Simulation summary

RuGdO4 [C2/c] by r2SCAN meta-GGA -> hole eff. mass (17° from bc-plane normal) 6.7 m0, valence-band hole effective mass at an angle of 17° to c 9.4 m0, hole effective mass along the b axis 11 m0
IrSc3O7 [C2221] by r2SCAN meta-GGA -> hole effective mass along the b axis 2.4 m0, hole effective mass along the a axis 3.7 m0, m_h* along c 5.0 m0
ThRb2Br4Cl2 [C2/m] by r2SCAN+rVV10 -> theoretical minimum direct band gap 4.59 eV, theoretical band-gap energy (incl. SOC) 4.51 eV
BiCuPdO [P4/nmm] by MACE-MPA-0 (machine-learned potential) -> lowest zone-center optical phonon frequency (negative if imaginary) 24.49 cm^-1
Pd7AuGa2 [I4/mmm] by r2SCAN meta-GGA -> 4p orbital population per Ga atom (occupied states) 1.9, centroid of the occupied Ga 4p PDOS (E_F = 0) -3.51 eV
BaSrF2 [R-3m], +3% biaxial strain in the (0001) plane, other dimensions held by PET-MAD-S 1.6 (machine-learned potential) -> E(ε) − E(0) 12.17 meV atom⁻¹, average in-plane stress (tensile positive) 2.127 GPa
Cu2ZnSnS4 [P-42m], -3.6% biaxial strain in the (001) plane, other dimensions held by PET-OMAD-S (machine-learned potential) (remark: without LO-TO splitting) -> highest-frequency Γ mode without LO–TO splitting 358 cm^-1; vs measured: unstrained Cu2ZnSnS4 (I-4): highest zone-centre phonon = 352 cm⁻¹ (single crystal, polarised Raman scattering)
Gd2CI2 [P-3m1] by r2SCAN+rVV10 -> average Bader volume per Gd atom 17.4 Å3, average Bader volume per C atom 21.5 Å3, average Bader volume per I atom 41.1 Å3
IrLiSb [P4/nmm] by r2SCAN meta-GGA -> formation energy -0.5 eV per atom
Ce2STeH2 [P-3m1] by r2SCAN meta-GGA -> mean density of states in a window of roughly ±0.2 eV centred on E_F 2.853 states/eV per atom, spin polarization ratio near the Fermi energy 99.53 %, max. atomic spin moment m_s 0.861 μ_B
Al3Ga3Nb2 [P-4m2] by r2SCAN meta-GGA -> compression modulus 137 GPa
Pd2Sn [Pnma], at 300 K by r2SCAN meta-GGA (remark: metallic, and in good metals electrons carry most of the heat; the lattice part leaves out scattering by electrons, so may be too high) -> electronic thermal conductivity κ_e at 300 K estimated using the Wiedemann-Franz law 38 W/mK, κ_lat (a axis) 0.84 W/mK, lattice contribution to the b-axis thermal conductivity 1.1 W/mK, lattice thermal conductivity along the c axis 1.1 W/mK